Compound  Space group  Case  Theory  Remark  Result  expt.
hexagonal AlCoPu  P-62m, hexagonal  In_Al, 16.7% In doping  PBEsol  doubtful  lattice constant a 6.661 Å; lattice constant c 3.950 Å; mean distance from the doped site to its 12 nearest neighbours 2.928 Å; change in volume per atom 2.604 %  -
monoclinic CPbSi8  Cm, monoclinic  -  PBEsol  doubtful: the cell's symmetry or starting geometry may have kept it from a lower structure  lattice constant a 6.521 Å; lattice constant b 3.765 Å; lattice constant c 16.00 Å; mean distance to the nearest neighbour 2.252 Å  -
Bi2Te3-type In2Te3  R-3m  at 0.5 GPa  r²SCAN+D3(BJ)  -  lattice constant a 4.257 Å; lattice constant c 29.05 Å; density 6.693 g/cm³; mean distance to the nearest neighbour 2.926 Å; shortest distance from In to its first shell of neighbours 2.874 Å; longest distance from In to its first shell of neighbours 3.132 Å  In2Te3 (tetradymite type, R-3m): a = 4.27, c = 29.65 Å (high-pressure phase); In2Te3 (α, ordered-vacancy zincblende type, F-43m) at ambient pressure: density = 5.79 g/cm³ (probably mixture of two ordered phases)
36H-SiC  P3m1  -  PBEsol  -  lattice constant a 3.079 Å; lattice constant c 90.64 Å; density 3.221 g/cm³; mean distance to the nearest neighbour 1.885 Å; shortest distance from Si to its first shell of neighbours 1.884 Å; longest distance from Si to its first shell of neighbours 1.894 Å  a = 3.078, c = 90.65 Å (diffraction); SiC (moissanite, P63mc): density = 3.22 g/cm³ (single crystal)